DFT results

WC gives InAlSb₂ [P3m1, trigonal] a cell volume per atom of 31.8 Å³ per atom.

DFT (PBE) gives RbAuI₃ [C2/m, monoclinic] a formation energy of -0.69 eV atom⁻¹.

DFT-LDA gives a sheet of CdO (on the lattice of SnO) a lowest Γ-point phonon frequency excluding acoustic modes (imaginary reported as negative) of 69.84 cm-1.

DFT (PBE) predicts that Na₃LiH₄ [Pm-3m, cubic] has a ⟨ε∞⟩ of 3.281, a directionally averaged long-wavelength refractive index of 1.811 and a birefringence (ne − no) of 0.000.

r2SCAN meta-GGA predicts that CoFe₂O₂F₄ [P4₂/mnm, tetragonal] has a crystallographic density Dx of 4.67 g/cm³, an energy relative to the most stable decomposition products of 38 meV per atom and a cohesive energy of 4.70 eV atom⁻¹.

G0W0@r2SCAN gives Ba₂ZnP₂ [Ibam, orthorhombic] a lowest direct Eg^QP (G0W0 from r2SCAN) of 1.58 eV and a G₀W₀/r²SCAN gap difference Eg(direct) − Eg(fundamental) of 0.16 eV.

DFT (PBE) gives NdRu3Si2 [P6/mmm] (no spin) a crystallographic density Dx of 8.39 g/cm³ and a total density of states (TDOS) at EF of 1.00 per eV per atom.

MACE-MPA-0 (machine-learned potential) gives Pt₂Pd₂SiGe₃ [Pm, monoclinic] a lowest Γ-point phonon frequency excluding acoustic modes (imaginary reported as negative) of 53.13 cm-1.

r2SCAN meta-GGA predicts that NaLuHgF6 [P3] has an electronic part of the relative permittivity at the r²SCAN level of 2.71.

r2SCAN+rVV10 gives CsBa2LuS4 [Cmmm] a formation energy of -2.24 eV atom⁻¹.

r2SCAN meta-GGA predicts that Lu2NiPd [P4/mmm] has a logarithmic average phonon frequency ω_log in r2SCAN of 10.4 meV and a twice the first moment of the Eliashberg function α²F(ω) in r2SCAN of 39 meV².

r2SCAN, on the structure from r2SCAN+rVV10 predicts that AcCl₃ [P6₃/m, hexagonal] has an ε∞ (r2SCAN) of 3.26.

r2SCAN meta-GGA gives MnAlSi [I4mm, tetragonal] a computed Eg^dir of 1.13 eV.

DFT (PBE) gives TaTiMo [P3m1, trigonal] (on the lattice of TaWMo) an electronic density of states near the Fermi level (within about 0.2 eV) of 1.137 states/eV per atom.

r2SCAN meta-GGA gives K₂NiSb₂ [Cmcm, orthorhombic] a formation energy of -0.44 eV atom⁻¹.

r2SCANh predicts that Lu₃TaO₇ [Pnma, orthorhombic] has a total magnetic moment per atom of 0.00 μB/atom.

r2SCAN+rVV10 gives MoBr₃ [P6₃/mcm, hexagonal] a cell volume per atom of 28.7 Å³ per atom. Experiment gives MoBr3 (Pmmn) a volume of 28.53 Å³/atom (diffraction).

r2SCAN meta-GGA gives TlTa(BO₃)₂ [R-3c, rhombohedral] a shear modulus μ of 34 GPa and an E-modulus of 87 GPa.

PBE+D3(BJ) gives a 2D sheet of MoReS₄ [Pmma, orthorhombic] (2 layers) a cleavage energy Ecl of 0.60 J m⁻².

r2SCAN+rVV10 predicts that KNaTeO3 [R3] has a cell volume per atom of 17.2 Å³ per atom.

r2SCAN meta-GGA gives TlSr₂FeO₅ [P4/mmm, tetragonal] a cell volume per atom of 13.8 Å³ per atom.

r2SCAN meta-GGA predicts that a (1-10) slab of PtSi₅₁ [P1, triclinic] has a surface energy γ of 1.62 J m⁻².

r2SCAN meta-GGA gives NbW₃ [Pm-3m, cubic] a lowest Γ-point phonon frequency excluding acoustic modes (imaginary reported as negative) of 101.0 cm-1.

HSE06 hybrid DFT predicts that rock-salt BaS [Fm-3m, cubic] has a computed Eg^dir of 3.25 eV. In the lab, it shows a smallest direct gap of 3.94 eV (NaCl structure, 2 K, at X).

r2SCAN meta-GGA gives Pt₂InBi [P-6m2, hexagonal] a total magnetic moment per atom of 0.00 μB/atom.

PET-OMAD, quasi-harmonic to first order (on a structure that the potential relaxed and DFT didn't) gives CaPdZn [P-62m] an average linear thermal expansion coefficient at 300 K (machine-learning potential) of 16.4 ppm/K, a lattice thermal expansion coefficient (1/a)(da/dT) at 300 K with an ML potential of 15.3 ppm/K, a b-axis CTE at 300 K (ML potential) of 15.3 ppm/K and an αc (300 K, MLIP) of 18.8 ppm/K.

DFT (PBEsol) gives fcc Sr a cell volume per atom of 51.8 Å³ per atom. When it is measured, the volume is 56.32 Å³/atom (diffraction).

DFT (PBE) predicts that Ca(BF₄)F [C2/c, monoclinic] has a computed Eg^dir of 6.82 eV.

r2SCAN+rVV10 gives Tl₂AgSbSe₄ [I-42m, tetragonal] a bulk modulus B0 of 30 GPa.

HSE06 hybrid DFT gives BaHfN₂ [P6₃/mmc, hexagonal] a computed Eg^dir of 1.31 eV. Measurements on BaHfN2 (P4/nmm) find a smallest direct gap of 2.18 eV (298 K, diffuse reflectance).

r2SCAN meta-GGA gives NaCeO₂ [I4₁/amd, tetragonal] a crystallographic density Dx of 5.18 g/cm³, an energy relative to the most stable decomposition products of -25 meV per atom and a cohesive energy of 5.58 eV atom⁻¹.

r2SCAN meta-GGA predicts that Sr₂Mg₇As₆ [R-3, rhombohedral] has a cell volume per atom of 23.9 Å³ per atom.